DFT results

Calculations on KLaTc2O6 in Cmmm with DFT (r2SCAN) yield a volume of 12.4 Å³ per atom.

Calculations on Ag2InAu in P4/mmm with DFT (PBEsol) yield a volume of 17.8 Å³ per atom.

Calculations on rhombohedral perovskite KNbO3 (initial symmetry: Cc (No. 9)) with DFT (LDA) (remark: doubtful: it includes the strain energy of another functional's geometry) yield an energy relative to the R3m structure of 0.13 meV/atom.

Calculations on LiGa(CO3)2 in R-3 with DFT (r2SCAN) yield a bulk modulus of 87 GPa.

With r²SCAN+rVV10, we obtain for ZnC4O4 in I-4 a net magnetic moment of 0.00 μB per atom.

Calculations on LiCdGaF6 in P-31c with DFT (r2SCAN) yield a formation energy of -2.81 eV per atom.

With DFT (r2SCAN), we obtain for Mn5B16 in P2/m (remark: the magnetic order is undecided) a net magnetic moment of 0.02 μB per atom.

Calculations on V2O3 in Ibca with DFT (r2SCAN) yield a volume of 10.3 Å³ per atom. In experiments on V2O3 (R-3c), the volume is 9.88 Å³/atom (diffraction).

With DFT (PBEsol), we obtain for delta-TiN (ε_[110] = -2.4%, uniaxial) a density of states within about 0.2 eV of the Fermi level of 0.397 states/eV per atom, a mean Fermi velocity of 7.322 10⁵ m/s, a Drude plasma energy (mean over directions) of 7.980 eV, a resistivity times mean free path, ρλ (mean over directions) of 5.932 10⁻¹⁶ Ω m², an energy relative to the unstrained cell of 7.964 meV/atom and a uniaxial stress, positive in tension of -11.83 GPa. As measured, unstrained TiN (Fm-3m) has a plasma energy of 7 eV.

With DFT (r2SCAN), we obtain for PbZr2GeO8 in I-42m a calculated least direct gap of 1.81 eV.

With r²SCAN+rVV10, we obtain for CsTaSe3 in P63/mmc a density of 6.16 g/cm³, an energy above competing phases of 15 meV/atom, a cohesive energy of 4.61 eV/atom and a states at Fermi level of 0.30 per eV per atom.

With DFT (PBE), we obtain for LiCaBi in Pnma a density of 5.37 g/cm³, an energy above competing phases of -99 meV/atom and a cohesive energy of 2.84 eV/atom.